Simulation summary

TiPtCu₂ [Cm] by r2SCAN -> volume 13.7 Å³ per atom
Ca₃Ag₈Ga [Cm], V_Ag× center (site 2 of 4), 36-atom host supercell by OFR2 -> density of states within about 0.4 eV of the Fermi level 0.418 states/eV per atom
BaFeSeO₆ [P312], cell parameters taken from BaFeTeO₆ by SevenNet-l3i5 (machine-learned potential) -> lowest optical phonon at the zone centre (negative if imaginary) 74.02 cm⁻¹
diaoyudaoite (NaAl₁₁O₁₇) by RPBE -> lattice constant a 5.693 Å, lattice constant c 22.967 Å; vs measured: a = 5.602, c = 22.626 Å (diaoyudaoite, single crystal)
YSc₂Au [Immm] by r2SCAN -> states at the Fermi level 0.83 per eV per atom
C₉H₈N₂O [P2₁] by r2SCAN+rVV10 -> nearest neighbours (C–H) 1.08 Å, nearest neighbours (C–O) 1.23 Å, nearest neighbours (C–N) 1.33 Å, nearest neighbours (C–C) 1.36 Å
Sr₉O₇ [P-3m1] by r2SCAN+rVV10 -> formation energy -2.60 eV per atom
LiRhF₆ [R-3] by HSE06 -> calculated least direct gap 2.02 eV
BaSn3As3 [R-3] by r2SCAN+rVV10 -> band centre from the Fermi level (filled shells, As 4s) -10.28 eV, electrons per atom (filled shells, As 4p) 3.9, band centre from the Fermi level (filled shells, As 4p) -2.32 eV
ordered Mg₀.₅Zn₀.₅Te [I-42d] by r2SCAN+rVV10 -> formation energy -0.77 eV per atom
Ba₃B₆O₁₁F₂ [P2₁] by r2SCAN -> bulk over shear modulus 1.99, longitudinal sound speed 6.00 km/s, transverse sound speed 3.29 km/s, mean sound speed 3.67 km/s, Debye temperature 476 K, minimum lattice thermal conductivity 1.3 W/(m K)
rutile GeO₂, N_O center by HSE06 (remark: the host may rearrange around N_O(+4)) -> net spin moment (charge +4) 1 μB
S in place of Si at the interface of NiSi2(111) on Si(111), type B, 1.95×10¹⁴ per cm² by r2SCAN (remark: a lone dopant may differ; an idealized interface; this method failed its lab check) -> segregation energy (from the interior of NiSi2) -1.16 eV, shift of the electron barrier (doped less clean) -0.37 eV
Rb₄CdP₂ [R-3m] by r2SCAN -> hole mass (harmonic mean over directions) 2.165 m_e
CuCoP₂O₇ [P1] by r2SCAN+U -> shear modulus 36.7 GPa, Young's modulus 97.8 GPa, Poisson ratio 0.33, density 4.08 g/cm³, hydrostatic bulk modulus 63.7 GPa, universal anisotropy index 6.9
CaGaAlS₄ [Cmcm] by r2SCAN -> shear modulus 19.4 GPa, Young's modulus 52.5 GPa, Poisson ratio 0.35, density 2.76 g/cm³, hydrostatic bulk modulus 59.6 GPa, universal anisotropy index 4.7
Ba₂Al₂O₅ [Imma], Cr_Al center by HSE06 (remark: The perfect crystal gains by a distortion that a defect or a carrier set off in another calculation, so it is probably unstable at 0 K, and these numbers are for the undistorted form) -> transition level above valence band (+2/+1) 0.98 eV, transition level below conduction band (+2/+1) 3.19 eV, transition level above valence band (+1/0) 1.93 eV, transition level below conduction band (+1/0) 2.23 eV, transition level above valence band (0/-1) 2.81 eV, transition level below conduction band (0/-1) 1.35 eV
B4 ZnO, V_O–Sn_Zn complex by r2SCAN (remark: Sn_Zn–v_O(+4) may not be converged) -> metastable transition level above valence band (+4/+3) -0.66 eV
Ca₂BN₂Cl [Pnma], positive charge carriers (holes) by r2SCAN + spin-orbit coupling -> Seebeck coefficient at 900 K (doping 1e+18 per cm³) 824 μV/K, Seebeck coefficient at 900 K (doping 1e+19 per cm³) 626 μV/K, Seebeck coefficient at 900 K (doping 1e+20 per cm³) 427 μV/K, Seebeck coefficient at 900 K (doping 1e+21 per cm³) 230 μV/K
PbF₄ [I4/mmm], +1% (001) biaxial strain by HSE06@PBE -> calculated smallest direct gap 4.077 eV
Mg₂Ni₆N [Fm-3m] by r2SCAN -> unscreened plasma energy of free electrons 2.50 eV, lowest plasmon 13.46 eV, plasmonic quality −ε1/ε2 at 633 nm 0.18, sunlight absorbed by an opaque piece 43 %, daylight through a 10 nm film 37 %, mean interband ε2 from 800 to 2500 nm 50
Mg₂Sc₂Cu₃Zn [P-4m2], cell parameters taken from Mg₂Sc₂Au₃Zn by HSE12s -> density of states within about 0.2 eV of the Fermi level 0.603 states/eV per atom
Sr₃SbBO₃ [P6₃/mmc], Tb_Sr center, crystallographic site 2b, atomic coordinates (0, 0, 0.25) by r2SCAN with HSE06 band edges (remark: further charges may be stable) -> zero phonon line (hole capture at charge 0) 2.40 eV, relaxation energy (hole capture at charge 0) 0.39 eV, mean phonon energy (hole capture at charge 0) 49 meV, lower bound on the Huang Rhys factor (hole capture at charge 0) 8.0, classical barrier to nonradiative capture (hole capture at charge 0) 2.58 eV, emission peak if radiative (hole capture at charge 0) 2.01 eV
Rb3LiOsO4 [C2/c] by HSE06 -> sizes of the largest moments within atomic spheres (Os) 0.85 μB, sizes of the largest moments within atomic spheres (O) 0.14 μB
Ag₂Hg₇P₈Br₆ [C2/m] by r2SCAN -> calculated least direct gap with spin-orbit coupling 1.07 eV
TiNbCuAu [P4mm] by r2SCAN -> absorption of a small sphere in water (400 to 700 nm) 12 μm²/μm³, absorption of a small sphere in water (700 to 1350 nm) 3.6 μm²/μm³
YScPd2Sb2 [Pm] by r2SCAN -> formation energy -1.18 eV per atom
hexagonal close-packed Zr by r2SCAN -> resistivity rise at 300 K 0.35 % per K, resistivity at 77 K 8.0 μΩ cm, resistivity of 8nm wire along best of three axes at 300 K 54 μΩ cm, current weighted mean free path at 300 K 3.9 nm, Drude lifetime at 300 K 7.0 fs, electronic thermal conductivity by Wiedemann Franz at 300 K 17 W/(m K)
LaBO3 [Ama2] by r2SCAN shifted to the HSE06 gap -> refractive index at 589 nm (along a) 1.86, refractive index at 589 nm (along b) 1.74, refractive index at 589 nm (along c) 1.77; vs measured: LaBO3 (Pnma): refractive index 1.882 (at 589 nm, greatest principal value), refractive index 1.877 (powder, at 589 nm, middle principal value, grain immersion in white light)
In₅Ga₂As₇ [R3m], V_In× center (site 2 of 5), 42-atom host supercell by r2SCAN0 (remark: doubtful) -> net spin moment of the cell 1 μB
Tl₃TiF₆ [Immm] by HSE06 -> electronic permittivity 2.92, refractive index 1.71, birefringence 0.066, reflectance below the gap 0.068, electronic polarisability 18.3 Å³ per formula unit
LiAgRuBr₆ [P-31c] by r2SCAN+rVV10 -> states at the Fermi level per eV per atom of its element (Ag 4d) 0.17, states at the Fermi level per eV per atom of its element (Ru 4d) 1.71, states at the Fermi level per eV per atom of its element (Br 4p) 0.20